First-principles data

According to r2SCAN+rVV10, hexagonal BaLiSb (P6<sub>3</sub>/mmc, no. 194) has a max(⟨m<sub>e</sub>*⟩, ⟨m<sub>h</sub>*⟩) of 0.43 m₀.

According to r2SCAN meta-GGA, tetragonal Pd<sub>2</sub>BaAsP (I4/mmm, no. 139) has a V/N of 20.5 A^3/atom.

At the PET-OMat-S (machine-learned potential) level, W2PdB2 (Immm) shows a lowest Γ-point phonon frequency excluding acoustic modes (imaginary reported as negative) of 133.1 cm⁻¹.

At the r2SCAN meta-GGA level, tetragonal Nb<sub>4</sub>CN<sub>3</sub> (P4/mmm, no. 123) shows a ΔE<sub>f</sub> of -1.01 eV atom⁻¹.

At the DFT (PBEsol) level, B2 ZnY shows a density of states N(E) averaged over approximately E<sub>F</sub> ± 0.2 eV of 1.161 states/eV per atom, a mean Fermi velocity ⟨v<sub>F</sub>⟩ of 2.862 10⁵ m/s, a Hill shear modulus of 34.41 GPa, a Young's modulus (Voigt–Reuss–Hill average) of 87.91 GPa, a C11 of 94.87 GPa and a C12 of 51.28 GPa. As measured, it has a C11 of 99.7 GPa (single crystal, single-crystal measurement) and a C12 of 46.5 GPa (single crystal, single-crystal measurement).

At the r2SCAN meta-GGA level, orthorhombic FeLa<sub>2</sub>O<sub>2</sub>S<sub>2</sub> (Pccm, no. 49) shows a maximum local magnetic moment of 3.27 μ_B, a spontaneous magnetization of 0.00 T and a lowest energy among non-FM spin configurations, referenced to FM of -4 meV per magnetic atom.

According to r2SCAN+D4, triclinic H<sub>4</sub>P<sub>2</sub>O<sub>3</sub> (P1, no. 1) has a calculated density of 1.76 g cm⁻³ and an energy above the convex hull of competing phases of 90 meV/atom.

According to r2SCAN+rVV10, monoclinic BiLaTe<sub>3</sub> (C2/m, no. 12) has a static k value of 27.2.

At the HSE06@PBE level, the (11-20) trigonal AlGaAs<sub>2</sub> surface (P3m1, no. 156) (10.1 Å thick film) shows a surface EA of 3.68 eV.

At the SCAN level, α-gallium nitride ((0001) in-plane biaxial strain of -1%) shows an E(ε) − E(0) of 3.521 meV/atom and a ⟨σ<sub>∥</sub>⟩ (tension positive) of -4.628 GPa.

According to PET-MAD-S 1.6 (machine-learned potential), trigonal Hg<sub>2</sub>CdLa<sub>3</sub> (P-3m1, no. 164) has a ΔE<sub>f</sub> of -0.50 eV atom⁻¹.

According to r2SCAN+U, tetragonal Mn<sub>5</sub>Ni<sub>4</sub>F<sub>18</sub> (P4<sub>2</sub>/mnm, no. 136) has a maximum local magnetic moment of 4.24 μ_B, a spontaneous magnetization of 0.00 T and a lowest energy among non-FM spin configurations, referenced to FM of -24 meV per magnetic atom.